First-principles data

## L12 ScPt3 (Pm-3m, No. 221)
PET-OMAD-S (machine-learned potential) results
lowest q = 0 optical phonon frequency ν_opt (minus sign if imaginary): 127.2 cm⁻¹
αV/3 (300 K): 11.24 ×10⁻⁶ K⁻¹
macroscopic Grüneisen parameter at 300 K: 2.646
constant-pressure heat capacity at 300 K: 97.72 J/(mol K)
entropy S at T = 298.15 K: 143.64 J/(mol K)

## PbF2 (Fm-3m)
PET-OMAD-S (machine-learned potential) results
lowest q = 0 optical phonon frequency ν_opt (minus sign if imaginary): 104.9 cm⁻¹
αV/3 (300 K): 34.89 ×10⁻⁶ K⁻¹
macroscopic Grüneisen parameter at 300 K: 3.153
constant-pressure heat capacity at 300 K: 78.24 J/(mol K)
entropy S at T = 298.15 K: 114.66 J/(mol K)
experiment: linear thermal expansion coefficient 28.5 10⁻⁶/K (300 K), Grüneisen parameter 0.8 (fluorite, low-temperature limit), heat capacity 74.266 J/(mol K) (β, 298.15 K), standard entropy 114.4 J/(mol K) (beta, 298.15 K)

## ScAg2Mg (Fm-3m, No. 225)
PET-OMAD-S (machine-learned potential) results
lowest q = 0 optical phonon frequency ν_opt (minus sign if imaginary): 84.95 cm⁻¹
αV/3 (300 K): 18.57 ×10⁻⁶ K⁻¹
macroscopic Grüneisen parameter at 300 K: 1.975
constant-pressure heat capacity at 300 K: 98.20 J/(mol K)
entropy S at T = 298.15 K: 153.28 J/(mol K)

## HgZn2S2Te (P3m1, No. 156)
PBEsol results
lowest q = 0 optical phonon frequency ν_opt (minus sign if imaginary): 30.21 cm⁻¹
αV/3 (300 K): 6.163 ×10⁻⁶ K⁻¹
macroscopic Grüneisen parameter at 300 K: 0.685
constant-pressure heat capacity at 300 K: 141.36 J/(mol K)
entropy S at T = 298.15 K: 231.72 J/(mol K)

## Sc3PbC (Pm-3m, No. 221)
PET-OMAD-S (machine-learned potential) results
lowest q = 0 optical phonon frequency ν_opt (minus sign if imaginary): 125.6 cm⁻¹
αV/3 (300 K): 9.322 ×10⁻⁶ K⁻¹
macroscopic Grüneisen parameter at 300 K: 1.380
constant-pressure heat capacity at 300 K: 109.95 J/(mol K)
entropy S at T = 298.15 K: 136.35 J/(mol K)

## ordered In0.25Ga0.75Sb (P-4m2, No. 115)
PBEsol results
lowest q = 0 optical phonon frequency ν_opt (minus sign if imaginary): 36.64 cm⁻¹
αV/3 (300 K): 6.419 ×10⁻⁶ K⁻¹
macroscopic Grüneisen parameter at 300 K: 0.712
constant-pressure heat capacity at 300 K: 48.04 J/(mol K)
entropy S at T = 298.15 K: 80.50 J/(mol K)

## hexagonal rhenium diboride (ReB2)
PBEsol results
lowest q = 0 optical phonon frequency ν_opt (minus sign if imaginary): 152.2 cm⁻¹
αV/3 (300 K): 3.691 ×10⁻⁶ K⁻¹
α⊥c(300 K): 3.712 ×10⁻⁶ K⁻¹
linear expansion coefficient α∥c at 300 K: 3.648 ×10⁻⁶ K⁻¹
macroscopic Grüneisen parameter at 300 K: 1.371
constant-pressure heat capacity at 300 K: 47.04 J/(mol K)
experiment: linear thermal expansion coefficient 4.8 10⁻⁶/K (along c, 300 K, high-temperature X-ray powder diffraction), linear thermal expansion coefficient 4.5 10⁻⁶/K (in the basal plane, 300 K, high-temperature X-ray powder diffraction)

## GaAl2PAs2 (Cm, No. 8)
PBEsol results
lowest q = 0 optical phonon frequency ν_opt (minus sign if imaginary): 83.82 cm⁻¹
mean clamped-ion dielectric constant: 10.13
αV/3 (300 K): 3.794 ×10⁻⁶ K⁻¹
macroscopic Grüneisen parameter at 300 K: 0.522
constant-pressure heat capacity at 300 K: 132.24 J/(mol K)
entropy S at T = 298.15 K: 165.96 J/(mol K)